First-principles data

## Ca₂Mo₂NO₅ (P4/mmm, no. 123)
MACE-MPA-0 (machine-learned potential) results
remark: without LO-TO splitting
highest phonon wavenumber at q = 0 (without LO–TO splitting): 582 cm^-1

## Hg3ZnSeTe3 (Cm)
MACE-MPA-0 (machine-learned potential) results
remark: without LO-TO splitting
highest phonon wavenumber at q = 0 (without LO–TO splitting): 164 cm^-1

## InGa₃Te₃S (P3m1, no. 156), at 2 GPa
rVV10 results
remark: without LO-TO splitting
highest phonon wavenumber at q = 0 (without LO–TO splitting): 281 cm^-1

## Na₃HF₂ (Immm, no. 71), +1.6% uniaxial strain along [001], other dimensions held
DFT-PBEsol results
remark: without LO-TO splitting
highest phonon wavenumber at q = 0 (without LO–TO splitting): 794 cm^-1

## Hg₄ZnSe₂Te₃ (R3m, no. 160), -1% biaxial strain in the (11-20) plane
GAM results
remark: without LO-TO splitting
highest phonon wavenumber at q = 0 (without LO–TO splitting): 162 cm^-1

## BaSrRhGe (R3m, no. 160)
PET-MAD-S 1.6 (machine-learned potential) results
remark: without LO-TO splitting
highest phonon wavenumber at q = 0 (without LO–TO splitting): 201 cm^-1

## KNbO3 (R-3)
r2SCAN+D3(BJ) results
remark: without LO-TO splitting
highest phonon wavenumber at q = 0 (without LO–TO splitting): 793 cm^-1
lab value: KNbO3 (orthorhombic perovskite, Amm2): highest zone-centre phonon = 602 cm⁻¹ (ceramic, 300 K, Raman scattering)

## GeClBr (C2/m, no. 12)
rVV10 results
remark: doubtful: it relaxed to a cell whose proportions differ from the given one's by over 8%; without LO-TO splitting
highest phonon wavenumber at q = 0 (without LO–TO splitting): 218 cm^-1

## RbCO3 (R-3c)
DFT-PBEsol results
remark: without LO-TO splitting
highest phonon wavenumber at q = 0 (without LO–TO splitting): 1433 cm^-1

## In₂PdNi (P4/mmm, no. 123)
DFT-r2SCAN results
remark: without LO-TO splitting
highest phonon wavenumber at q = 0 (without LO–TO splitting): 190 cm^-1

## Rh₂AlSi₂ (P3̄m1, no. 164), on the lattice of Ni2AlSi2
HISS results
remark: without LO-TO splitting
highest phonon wavenumber at q = 0 (without LO–TO splitting): 521 cm^-1

## MgLuNi₂P₂ (P3̄m1, no. 164)
SevenNet-l3i5 (machine-learned potential) results
remark: without LO-TO splitting
highest phonon wavenumber at q = 0 (without LO–TO splitting): 370 cm^-1

## Li₂MoS₄ (Fd3̄m, no. 227)
PET-OMAD-S (machine-learned potential) results
remark: without LO-TO splitting
highest phonon wavenumber at q = 0 (without LO–TO splitting): 465 cm^-1

## Pd₂OF₃ (Pm, no. 6)
PBEsol+U results
remark: without LO-TO splitting
highest phonon wavenumber at q = 0 (without LO–TO splitting): 621 cm^-1

## Cu₂InGaTe₂Se₂ (C2, no. 5)
r2SCAN+rVV10 results
remark: without LO-TO splitting
highest phonon wavenumber at q = 0 (without LO–TO splitting): 216 cm^-1

## Zn₃PdAg (C2/c, no. 15), at 7.5 GPa
DFT-PBEsol results
remark: without LO-TO splitting
highest phonon wavenumber at q = 0 (without LO–TO splitting): 240 cm^-1